First-principles data

Formula & Symmetry & Functional & Harmonic heat capacity at 298 K by r2SCAN+U [J/(mol K)] & observed \\
\hline
O2-lithium cobalt oxide (LiCoO2) & - & r2SCAN+U, harmonic, at constant volume & 69.2 & LiCoO2 (R-3m): heat capacity 71.56 J/(mol K) (298.15 K, adiabatic calorimetry) \\
O3-type potassium chromite (KCrO2) & - & harmonic phonons (r2SCAN+U, with PBE+U's Born charges) & 78.4 & - \\
WLi3O4 & P-1, triclinic & r2SCAN+U, harmonic, at constant volume & 148.0 & - \\